With MEAM (force field), we obtain for δ-titanium nitride (uniaxial strain ε = +1.6% along [111]) (remark: without LO-TO splitting) a highest-frequency Γ mode without LO–TO splitting of 540 1/cm.

With CHGNet 0.3.0 (machine-learned potential), we obtain for zinc-blende AlAs (F-43m) (remark: without LO-TO splitting) a highest-frequency Γ mode without LO–TO splitting of 183 1/cm. When it is measured, the highest zone-centre phonon is 363 cm⁻¹ (zinc blende, Raman).